Crystal & Space group & Case & Functional & Remark & Result & experiment \\
\hline
Al3CrO6 & Pc & - & r2SCAN+U & - & principal EFG component Vzz at the Cr site -1.10 ×10²¹ V/m²; electric field gradient asymmetry η at the chromium nucleus 0.18; abs(CQ) for Cr 4.00 MHz; maximum chromium nuclear quadrupole resonance (NQR) frequency 2.01 MHz & - \\
SeTeZr & P-3m1 & - & r2SCAN+rVV10 & - & ΔEf -1.31 eV atom⁻¹ & - \\
ordered Rb0.5K1.5ZnH4 & P-3m1 & - & r2SCAN shifted to the HSE06 gap & - & zero-frequency electronic refractive index 1.65; clamped-ion dielectric permittivity ε(∞) 2.72; RI at 589 nm 1.69; double refraction at long wavelengths 0.023; Δn at 589 nm 0.032; Abbe number Vd 22 & - \\
B2Ir2Sr & Fddd & - & r²SCAN & without LO-TO splitting & highest optical phonon frequency at Γ 796 1/cm & - \\
Fe2NbS9Sr3 & P-3m1 & - & PBEsol & without LO-TO splitting & highest optical phonon frequency at Γ 429 1/cm & - \\
AuSc3Si3 & C2/m & - & r²SCAN & - & plasma energy ħω_p 2.14 eV; RMS Fermi velocity 2.76 ×10⁵ m/s; λ × ρ0 32.4 ×10⁻¹⁶ Ω m²; lowest Drude plasma frequency 1.87 eV; Drude plasma energy (maximum over directions) 2.60 eV; ρλ along the most favorable axis 21.7 ×10⁻¹⁶ Ω m² & - \\
PtSiSb & Pbca & (112) surface & r²SCAN & - & specific surface energy 1.24 J/m^2 & - \\
B2 VRu & Pm-3m & - & r2SCAN-L & - & V/N 13.5 Å^3/atom & volume 13.37 Å³/atom (diffraction) \\
W & Fd-3m & +2.25% biaxial strain in the (001) plane & r2SCAN+rVV10 & - & density of states within about 0.2 eV of the Fermi energy 1.170 states/eV per atom & - \\
PtSi3 & R-3m & - & r²SCAN & - & V/N 18.0 Å^3/atom & - \\
PdRhTe4 & P2/m & - & r2SCAN+rVV10 & - & bare intraband plasma frequency ħω_p 4.48 eV; lowest bare plasma energy over all polarisations 3.58 eV; lowest plasmon energy 18.94 eV; plasmonic FOM (−Re ε/Im ε) at 633 nm 0.24; solar absorptivity of the opaque material 37 %; luminous transmittance T_lum for a 10 nm thin film 19 % & - \\
P63/mmc Be(0001) on Cmcm BaPd(010) & - & - & r2SCAN+rVV10 & - & work of separation (WoS) 1.36 J/m^2; smallest cross-interface atomic separation 3.04 Å; contact potential 3.30 eV & - \\
ordered CsYS1.5Te0.5 & P3m1 & -4.5% biaxial strain in the (0001) plane & MACE-MPA-0 (machine-learned potential) & - & V/N 29.7 Å^3/atom & - \\
AlNbNi14 & P4/mmm & - & r²SCAN & - & average atomic basin volume of niobium from Bader analysis 11.9 Å^3; average atomic basin volume of nickel from Bader analysis 11.4 Å^3; average atomic basin volume of aluminum from Bader analysis 5.0 Å^3 & - \\
C2H4N2Te2 & P21/c & - & HSE06+D3 & - & calculated minimum direct energy gap 1.921 eV & - \\
Mg5Zn3O8 & R-3m & Cd substituting for Zn (site 1 of 2), 16.7% Cd & EV93 & - & calculated max. energy gap near EF 1.657 eV; calculated HOMO-LUMO energy gap ΔEHL 1.657 eV & - \\
IrSrZn2 & R3m & - & HSE06 & - & density of states within about 0.2 eV of the Fermi energy 0.346 states/eV per atom; ⟨vF⟩ 5.383 10⁵ m/s; GH 23.13 GPa; E_VRH 61.87 GPa; stiffness matrix element C11 134.9 GPa; stiffness matrix element C12 79.13 GPa & - \\
In2P2Sr & R-3m & - & r2SCAN+rVV10 & - & E_hull 0.0 meV/atom; cohesion energy 3.64 eV atom⁻¹; ρ_calc 4.83 g cm⁻³ & - \\
Sr3Ru2O7 & I4/mmm & -1.6% biaxial strain in the (001) plane & PBEsol & - & calculated band gap 0.00 eV & - \\
BaSr3Zn2 & P4mm & -1% uniaxial strain along [001] & HSE06 & - & calculated band gap 0.00 eV & - \\
ordered ZrSn0.5Ge0.5Te & P-4m2 & - & r²SCAN & - & average atomic basin volume of zirconium from Bader analysis 15.3 Å^3; average atomic basin volume of tin from Bader analysis 23.9 Å^3; average atomic basin volume of germanium from Bader analysis 22.4 Å^3; average atomic basin volume of tellurium from Bader analysis 31.0 Å^3 & - \\
MoW3 & Immm & - & r²SCAN & - & Eliashberg coupling constant λ 0.29; share of the total EPC constant due to the three lowest-frequency phonon branches 25 %; superconducting transition temperature 0.00 K; anisotropic Tc 0.00 K; Sommerfeld constant γ including the electron-phonon factor (1 + λ) 5.0 mJ/(K² mol of formula units); N(EF) for both spins 0.42 per eV per atom & - \\
AuCuF6K2 & I4/mmm & - & PBEsol+DMFT & - & maximum long-time d-shell magnetic moment in the paramagnetic phase 0.812 μ_B; largest instantaneous d-electron local moment 0.988 μ_B; quasiparticle mass enhancement 5.351 & - \\
Al5Si & P-62m & - & r²SCAN & - & reflectance (λ = 450 nm) 93 %; reflectance (λ = 550 nm) 93 %; reflectance (λ = 633 nm) 93 %; reflectance (λ = 650 nm) 93 % & - \\